Compound  Symmetry  Case  measured  Theory  Remark  Result
ordered Cd0.6Zn0.4Te  R3m, #160  ε_[11-20] = +3%, uniaxial  -  HSE06 hybrid DFT  -  lattice constant a 4.510 Å; lattice constant c 55.31 Å; density 5.543 g/cm³; mean distance to the nearest neighbour 2.745 Å; shortest distance from Te to its first shell of neighbours 2.661 Å; longest distance from Te to its first shell of neighbours 2.836 Å
La6NbO12  R-3  -  -  MACE-MPA-0 (machine-learned potential)  -  elastic constant C44 40.52 GPa; Poisson's ratio (Hill average) 0.331; longitudinal speed of sound in a polycrystal 5.229 km/s; transverse speed of sound in a polycrystal 2.629 km/s; elastic Debye temperature 346.2 K
Ir2Mg2La  I4/mmm, #139  -  -  r2SCAN meta-GGA  -  interband ε2 (0.5 eV) 17; interband ε2 (0.75 eV) 23; interband ε2 (1 eV) 21; interband ε2 (1.25 eV) 23; interband ε2 (1.5 eV) 25; interband ε2 (2 eV) 26
Tm2Cu2In  P4/mbm  (201) surface, ending in Cu over Tm  -  r2SCAN meta-GGA  -  outer atoms move out from slab middle (Cu) -0.21 Å
LiMn2Al8  Cm  -  -  r2SCAN meta-GGA  -  largest atomic moment 2.55 μB; magnetisation 0.00 T; size of the spin polarisation at Fermi level 0.00 %; lead of parallel spins over the best other order -62 meV per magnetic atom
Zn3Au4Hf  P4/mmm, #123  -  -  r2SCAN meta-GGA  -  nearest neighbours (Au–Zn) 2.75 Å; nearest neighbours (Hf–Au) 2.83 Å
MgB2O4  Pbcn, #60  -  -  r2SCAN meta-GGA  -  volume 10 Å³ per atom
VMnRbF6  P312, #149  -  -  r2SCAN meta-GGA  doubtful: the run may have ended in a false, metastable or unconverged electronic or spin state  formation energy -3.1 eV per atom
C6F4I2  P21/c, #14  at p = 0.5 GPa  C6F4I2 (P21/c): a = 6.219, b = 11.617, c = 5.788 Å (180 K, X-ray diffraction, on the paper's own axes)  HSE06+D3  -  lattice constant a 7.981 Å; lattice constant b 5.970 Å; lattice constant c 9.058 Å; density 3.145 g/cm³; mean distance to the nearest neighbour 1.465 Å; shortest distance from C to its first shell of neighbours 1.336 Å
Rh4Zn3Sb  I4/mmm  -  -  r2SCAN meta-GGA  -  elastic constant (C11) 321 GPa; elastic constant (C12) 118 GPa; elastic constant (C13) 144 GPa; elastic constant (C33) 289 GPa; elastic constant (C44) 95.4 GPa; elastic constant (C66) 65.0 GPa
Ba2SrY2Cu2PtO10  C2/m  -  -  r2SCAN meta-GGA  -  elastic constant (C46) 3.7 GPa
La4CuO7  C2/m  -  -  r2SCAN meta-GGA  without LO-TO splitting  highest zone-center phonon 525 cm⁻¹
Fe3Se4  Fd-3m, #227  -  Fe3Se4 (C2/m): volume 17.70 Å³/atom (diffraction)  HSE06 hybrid DFT  not the ground state  volume 22 Å³ per atom
NpU2Tl3Se6  C2/m, #12  -  -  r²SCAN+rVV10 shifted to the HSE06 gap  -  refractive index at 589 nm (at 23° from b) 2.45; refractive index at 589 nm (at 23° from a) 2.58; refractive index at 589 nm (nearly perpendicular to the ab plane) 2.99
Pmmn CuTe(001) grown on Pmc21 AlInN2(010) [wurtzite (10-10)]  -  -  -  r²SCAN+rVV10  -  shortest distance across 2.82 Å; interface dipole -0.05 eV
CuC2N3  Cmcm, #63  -  -  GW (G0W0 from r²SCAN)  -  quasiparticle weight at valence top 0.69; quasiparticle weight at conduction bottom 0.80
Zn3MoHf4  P4/mmm, #123  -  -  r2SCAN meta-GGA  -  unscreened plasma energy of free electrons 3.52 eV; least unscreened plasma energy over polarisations 2.54 eV; lowest plasmon 16.39 eV; sunlight absorbed by an opaque piece 45 %; daylight through a 10 nm film 22 %; width of hyperbolic range 0.00 eV
In2O3  -  Na migration by the interstitial mechanism, bixbyite, charge +1  -  RPA+ on r²SCAN's orbitals  this method missed its lab check  migration barrier (in all three dimensions) 1.22 eV
InS  P63/mmc, #194  -  InS (orthorhombic, Pnnm): density 5.2 g/cm³ (298 K)  optB86b-vdW  -  density 4.58 g/cm³; energy above competing phases 19 meV/atom
AuMgBa2  R3m, #160  -  -  r²SCAN+rVV10  -  electrons per atom (filled shells, Ba 5p) 6.0; band centre from the Fermi level (filled shells, Ba 5p) -14.50 eV; electrons per atom (filled shells, Au 5d) 9.8; band centre from the Fermi level (filled shells, Au 5d) -4.79 eV
beryllium substituted for germanium or silicon at the interface of Si0.5Ge0.5 grown on Si(110)  -  2D concentration of 1.19×10¹⁴ atoms per cm²  -  HSE06 hybrid DFT  the alloy is an ordered stand-in  segregation energy (from the interior of Si) -0.64 eV; segregation energy (from the interior of Si0.5Ge0.5) 0.08 eV; partition energy (inside Si0.5Ge0.5 less inside Si) -0.72 eV
YAgMgCa  F-43m, #216  -  -  HSE06 hybrid DFT  -  formation energy -0.1 eV per atom
CuNa2O2  Immm, #71  -  -  r2SCAN meta-GGA  -  calculated least direct gap 1.27 eV
NiIrZnSn  F-43m  -  -  r2SCAN meta-GGA  -  unscreened plasma energy of free electrons 6.43 eV; lowest plasmon 18.35 eV; plasmonic quality −ε1/ε2 at 633 nm 0.16; sunlight absorbed by an opaque piece 40 %; daylight through a 10 nm film 35 %; mean interband ε2 from 800 to 2500 nm 14